First-principles data

PBEsol gives Sc3C2 (space group P-3m1, trigonal) a volume per atom of 16.1 Å³ per atom.
PBEsol gives PbCdF4 (space group P4/mmm, tetragonal) (5 GPa) a volume per atom of 14.1 Å³ per atom.
r2SCAN predicts that TiP-type HfAs (space group P63/mmc) has a volume per atom of 19.8 Å³ per atom.
r2SCAN gives Hf2V2FeRuNi2 (space group Pmm2, orthorhombic) (superlattice with a 2 + 2 repeat) a volume per atom of 14.0 Å³ per atom.
r2SCAN+rVV10 predicts that MgCu2 (space group Cmcm, orthorhombic) has a volume per atom of 13.5 Å³ per atom. Measurements on MgCu2 (Fd-3m) find a volume of 14.42 Å³/atom (diffraction).
r2SCAN predicts that In4PAsSb2 (space group Aem2, orthorhombic) (0.5 GPa) has a volume per atom of 30.6 Å³ per atom.
r2SCAN predicts that Sc6Ir3RuTl2 (space group I4mm, tetragonal) has a volume per atom of 18.7 Å³ per atom.
r2SCAN predicts that TiSbS2 (space group C2/c, monoclinic) has a volume per atom of 21.1 Å³ per atom.
PET-OMat-S (machine-learned potential) gives MgMnSi (space group P4/nmm, tetragonal) (-1.2% uniaxial strain parallel to [001]) a volume per atom of 15.4 Å³ per atom.
r2SCAN predicts that Y3Cu4B4C3 (space group I4/mmm, tetragonal) has a volume per atom of 12.1 Å³ per atom.
PBEsol+D3(BJ) gives Al5PAs3Sb (space group C2, monoclinic) (ordering with C2 symmetry, 50% of pairs unlike) a volume per atom of 22.9 Å³ per atom.
BEEF-vdW predicts that CoNi2Pd (space group P4/mmm) (+2% biaxial strain in the (001) plane) has a volume per atom of 12.5 Å³ per atom.
PBEsol predicts that Ca2SO (space group Pmma, orthorhombic) has a volume per atom of 17.8 Å³ per atom.
HSE06 gives HfZrC (space group Pmn21, orthorhombic) a volume per atom of 16.7 Å³ per atom.
r2SCAN+U gives Li4NpO5 (space group I4/m, tetragonal) a volume per atom of 9.8 Å³ per atom.
HSE06+D3 predicts that Li6WN4 (space group P42/nmc) has a volume per atom of 9.2 Å³ per atom.
r2SCAN predicts that FeIn2Si (space group P21) has a volume per atom of 19.1 Å³ per atom.
PET-MAD-S 1.6 (machine-learned potential) gives Ta2Pt3 (space group Immm) a volume per atom of 16.0 Å³ per atom.
PET-MAD-S 1.6 (machine-learned potential) predicts that Ti3MoSi4 (space group Pmmm, orthorhombic) has a volume per atom of 14.4 Å³ per atom.
r2SCAN predicts that In2GeTe (space group I-42d, tetragonal) has a volume per atom of 32.7 Å³ per atom.
r2SCAN+rVV10 gives Ag2S (space group Cmcm, orthorhombic) a volume per atom of 19.4 Å³ per atom. In experiments on Ag2S (P21/c), the volume is 18.90 Å³/atom (diffraction).
BLYP gives SnO2 (space group Fd-3m, cubic) a volume per atom of 16.5 Å³ per atom. As measured, SnO2 (P42/mnm) has a volume of 11.97 Å³/atom (diffraction).
r2SCAN gives Sc5InN6 (space group P4/mmm) (-3% biaxial strain in the (001) plane) a volume per atom of 11.2 Å³ per atom.
r2SCAN+rVV10 gives Cr2TaS6 (space group C2/m, monoclinic) a volume per atom of 19.1 Å³ per atom.